Simulation summary

| Formula | Space group | System | Method | Result | experimental value |
|---|---|---|---|---|---|
| WMoS2Se2 | Cm, #8 | +1% biaxial strain in the (100) plane | GW (G0W0 from PBE) | calculated energy band gap 1.11 eV | WMoS2Se2 (alloy, P63/mmc): optical gap 1.74 eV (nanostructure, UV-Vis absorbance) |
| hexagonal lanthanum oxysulfide | P-3m1, #164 | +3% biaxial strain in the (0001) plane | r2SCAN meta-GGA | calculated direct band gap 3.731 eV | - |
| Th3Al2C4 | P2/m, #10 | - | r2SCAN meta-GGA | signed spin polarisation of the current (majority +, minority −) 0.0 %; smallest principal plasma frequency 2.25 eV; intraband plasma frequency maximised over crystal directions 3.10 eV; resistivity–mean free path product 34.5 10⁻¹⁶ Ω m²; ρλ figure of merit along the optimum axis 22.8 10⁻¹⁶ Ω m²; ρλ along the worst axis 50.3 10⁻¹⁶ Ω m² | - |
| Ta9W2B8 | Immm, #71 | - | DFT (PBE) | heat of formation -0.70 eV/atom | - |
| S18Cl2 | C2 | - | r2SCAN+D4 | density ρ 2.01 g/cm^3; decomposition energy ΔEd (compound minus competing phases) 22 meV/atom | - |
| cubic europium(II) chloride | - | - | r2SCAN meta-GGA | density ρ 4.42 g/cm^3; decomposition energy ΔEd (compound minus competing phases) 8 meV/atom; atomisation energy per atom 4.34 eV/atom | EuCl2 (Pnma): density 4.89 g/cm³ |
| HfTaN2 | P-6m2 | - | PET-OMAD-S (machine-learned potential) | heat of formation -1.61 eV/atom | - |
| WC-type molybdenum monocarbide | - | at 5 GPa | DFT (PBEsol) | atomic volume 10.0 A^3/atom | - |
| NaBiSe2 | Fd-3m, #227 | - | DFT (PBE) | atomic volume 27.5 A^3/atom | - |
| Gd2LuPd2 | R-3, #148 | - | r2SCAN meta-GGA | shear modulus G 16 GPa; Young's modulus (Y) 46 GPa | - |
| SrEuRh4P4 | P4/mmm, #123 | - | r2SCAN meta-GGA | density ρ 7.44 g/cm^3; decomposition energy ΔEd (compound minus competing phases) 69 meV/atom; atomisation energy per atom 4.99 eV/atom; D(EF) 0.47 per eV per atom | - |
| LiUTe2 | R-3m, #166 | - | HSE06 hybrid DFT | largest atom-resolved magnetic moment 2.81 μ_B; saturation magnetic polarisation Js 0.29 T; energy of the lowest non-ferromagnetic order relative to the ferromagnetic state -1 meV per magnetic atom | - |